Calculated properties

| Compound | Symmetry | System | Method | Result | experiment |
|---|---|---|---|---|---|
| Y5Tl4In | P4/mmm | - | DFT (r2SCAN) | formation energy -0.49 eV per atom | - |
| AuPd₄Ba₂Sb₃ | P4̄m2, No. 115 | neutral vacancy on the Pd sublattice (site 2 of 3), 30-atom cell | DFT (PBEsol) | density of states within about 0.4 eV of the Fermi level 0.517 states/eV per atom | - |
| alpha-eucryptite (AlLiSiO₄) | - | - | r2SCAN shifted to the HSE06 gap | refractive index at 589 nm (across c) 1.56; refractive index at 589 nm (along c) 1.57 | refractive index = 1.572 (for visible light polarised in the basal plane), refractive index = 1.586 (for visible light polarised along c) |
| K6Be4O(CO3)6 | R-3 | - | DFT (r2SCAN) | volume 14.1 Å³ per atom | volume = 14.10 Å³/atom (diffraction) |
| In₃Rh₂Ru | P4/mmm, No. 123 | - | DFT (r2SCAN) | lattice constant a 3.210 Å; lattice constant c 9.558 Å; density 10.98 g/cm³; mean distance to the nearest neighbour 2.761 Å; mean distance from In to its 8 nearest neighbours 2.773 Å | - |
| La3PdGa3Ge2 | P-62m | - | DFT (r2SCAN) | electrons per atom (filled shells, La 5d) 2.1; band centre from the Fermi level (filled shells, La 5d) -2.47 eV; electrons per atom (filled shells, La 4f) 0.2; band centre from the Fermi level (filled shells, La 4f) -1.86 eV; electrons per atom (filled shells, Pd 4d) 9.1; band centre from the Fermi level (filled shells, Pd 4d) -3.60 eV | - |
| cadmium pyrotantalate (Cd₂Ta₂O₇) | Fd3̄m, No. 227 | - | DFT (r2SCAN) | formation energy -2.51 eV per atom | - |
| BaLiP | P6₃/mmc, No. 194 | conduction electrons | r2SCAN + spin-orbit coupling | Seebeck coefficient at 300 K (doping 1e+18 per cm³) -534 μV/K; Seebeck coefficient at 300 K (doping 1e+19 per cm³) -338 μV/K; Seebeck coefficient at 300 K (doping 1e+20 per cm³) -159 μV/K; Seebeck coefficient at 300 K (doping 1e+21 per cm³) -47 μV/K | - |